First-principles data

RuO2 (P42/mnm) (-1% uniaxial strain along [001]) was studied in DFT-PBEsol, where its phonon-limited in-plane resistivity ρ_ab at 300 K equals 47.27 μΩ·cm, its phonon resistivity ρ_ph parallel to c at T = 300 K equals 48.49 μΩ·cm, its total EPC strength λ equals 1.524 and its mean free path of electrons at 300 K equals 4.184 nm. Experiment gives unstrained RuO2 (P42/mnm) a resistivity of 35.2 μΩ cm (295 K) and a resistivity of 36 μΩ cm (along c, 295 K, AC four-probe).
Within r2SCAN+rVV10, Y2Mg2S5 (Cmcm, no. 63) is found to have a mean atomic volume of 20.8 Å³/atom.
Within rev-vdW-DF2, GeSi3C3Sn (P3m1, no. 156) (ε_biax = -1% in the (0001) plane) is found to have a cell parameter a of 3.186 angstrom, a c of 25.48 angstrom, a ρ of 4.622 g/cm^3, an average nearest-neighbour interatomic distance of 1.998 angstrom, a d_min(Sn–first shell) of 2.048 angstrom and a longest Sn–neighbour distance in the first coordination sphere of 2.265 angstrom.
Within r2SCAN+U, Rb2KFeF5 (P-421m) is found to have a ρ of 3.65 g/cm^3 and a ΔE vs. competing phases of 21 meV/atom.
NbWCo6 (P-6m2, no. 187) was studied in WC, where its ΔE_f equals -0.18 eV/atom.
Within DFT-PBEsol, Li3Sb (Fm-3m, no. 225) is found to have a mean atomic volume of 17.1 Å³/atom. Measurements on it find a volume of 17.64 Å³/atom (diffraction).
Within PET-OMat-S (machine-learned potential), LaB6 (Pm-3m, no. 221) is found to have a mean atomic volume of 10.2 Å³/atom. In the lab, it shows a volume of 10.26 Å³/atom (diffraction).
ZnO (F-43m) (+2.4% uniaxial strain along [110]) was studied in DFT-r2SCAN, where its m_e* equals 0.18 m_e. As measured, unstrained ZnO (hexagonal, P63mc) has an electron mass of 0.27 m_e (300 K).
Within DFT-PBEsol, Pt2Ga3 (P-3m1) (+0.75% biaxial strain in the (0001) plane) is found to have an ε_⊥ (normal to the (0001) plane) of -0.790 %.
KIn3S4 (Cm, no. 8) was studied in DFT-HSE06, where its calculated minimum direct band gap equals 2.67 eV.
HgZn3Se2Te2 (Pmm2, no. 25) (ε_biax = +1% in the (001) plane, all other strains zero) was studied in DFT-PBEsol, where its E_strain equals 1.438 meV/atom and its mean in-plane stress σ_∥ (positive = tensile) equals 1.124 GPa.
Cs2MnBr6 (Fm-3m, no. 225) was studied in DFT-PBE, where its largest site-resolved magnetic moment equals 2.95 μ_B, its magnetization equals 0.00 T and its energy advantage of parallel spin alignment over the best alternative arrangement equals -2 meV per magnetic atom.